C16H26NiO2S4 (P-1); r2SCAN+rVV10; calculated band gap: 1.8 eV
orthorhombic MoCo2Ge3 (Pmc21, orthorhombic); HSE06 hybrid DFT; calculated band gap: 0.0 eV
tetragonal LaZnIn2 (P4/mmm, tetragonal); HSE06 hybrid DFT; calculated band gap: 0.0 eV
rhombohedral Mg9Si5 (R32, rhombohedral); HSE06 hybrid DFT; calculated band gap: 0.3 eV
tetragonal Li2RuO4 (P4122, tetragonal); HSE06 hybrid DFT; calculated band gap: 0.5 eV
Sn2SeTe (P4/mmm), on the lattice of Ge2SeTe; WC; calculated band gap: 0.0 eV
δ-tungsten mononitride, sheared by +1.5% between the [0001] and [1-100] axes; HISS; calculated band gap: 0.0 eV
orthorhombic Ga2Te2Se (Imm2, orthorhombic); r2SCAN+rVV10; calculated band gap: 1.4 eV [experimental value: Ga2Te2Se (defect zincblende, vacancies without long-range order, F-43m): band gap 1.27 eV (optical transmission and reflectance)]
rutile tin dioxide, sheared by +0.75% between the [110] and [001] axes; GW (G₀W₀@PBEsol); calculated band gap: 2.7 eV [experimental value: unstrained SnO2 (tetragonal, P42/mnm): band gap 3.54 eV (300 K)]
9R perovskite barium metasilicate; HSE06 hybrid DFT; calculated band gap: 5.3 eV
BiTiNbO6 (Pna21); HSE06 hybrid DFT; calculated band gap: 3.7 eV
B2 cesium chloride, r2SCAN+rVV10 optimized structure; G₀W₀@PBE; calculated band gap: 8.0 eV [experimental value: band gap 8.3 eV]
trigonal Ge2Bi2S5 (P-3m1, trigonal), +2.4% biaxial strain parallel to (0001); r2SCANh; calculated band gap: 0.8 eV
Ca3HfO5 (P-1); r2SCAN meta-GGA; calculated band gap: 4.0 eV
Ba2EuTaO6 (R-3); HSE06 hybrid DFT; calculated band gap: 3.7 eV
Ac2RuO5 (I4/m); HSE06 hybrid DFT; calculated band gap: 2.4 eV
orthorhombic Hf2ZrN (Cmmm, orthorhombic), +1.2% uniaxial deformation along [010]; DFT (PBEsol); calculated band gap: 0.0 eV
SnPt4Se10 (C2/m), at 3 GPa; HSE06+D3(BJ); calculated band gap: 0.0 eV
triclinic CsSiS3 (P-1, triclinic), -1.5% uniaxial deformation along [100]; optB88-vdW; calculated band gap: 2.2 eV
C9H7ClO2 (P21/c); HSE06 hybrid DFT; calculated band gap: 5.8 eV
CuCo2Sn2 (Pmma), -0.8% biaxial strain in the (100) plane; DFT (PBEsol); calculated band gap: 0.0 eV
cubic RbOs2O6 (Fd-3m, cubic); HSEsol; calculated band gap: 0.2 eV [experimental value: band gap 0 eV (a metal, no gap)]
rhombohedral Te3Bi4 (R-3m, rhombohedral); rev-vdW-DF2; calculated band gap: 0.0 eV
hexagonal RbKHgP (P63mc, hexagonal), lattice parameters set to RbKNaP values; HISS; calculated band gap: 0.0 eV
MoCuAl (I4mm); HSE03+SOC; calculated band gap: 0.0 eV
triclinic Ba2Co4O7Cl (P-1, triclinic); HSE06 hybrid DFT; calculated band gap: 0.0 eV
monoclinic Li2CrTiS4 (P2/m, monoclinic); HSE06 hybrid DFT; calculated band gap: 0.9 eV
orthorhombic C4N4S4Cl2 (Pbca, orthorhombic); HSE06 hybrid DFT; calculated band gap: 1.8 eV
hexagonal Sc6CoTe2 (P-62m, hexagonal); r2SCAN meta-GGA; calculated band gap: 0.0 eV
monoclinic ordered SrI1.5Cl0.5 (C2/m, monoclinic); HSE06 hybrid DFT; calculated band gap: 4.7 eV
Pt (Fm-3m), +3% uniaxial strain along [111]; r2SCAN+rVV10; calculated band gap: 0.0 eV [experimental value: unstrained Pt (Fm-3m): band gap 0 eV (a metal, no gap)]
CsUTeO6 (Imma); HSE06 hybrid DFT; calculated band gap: 2.9 eV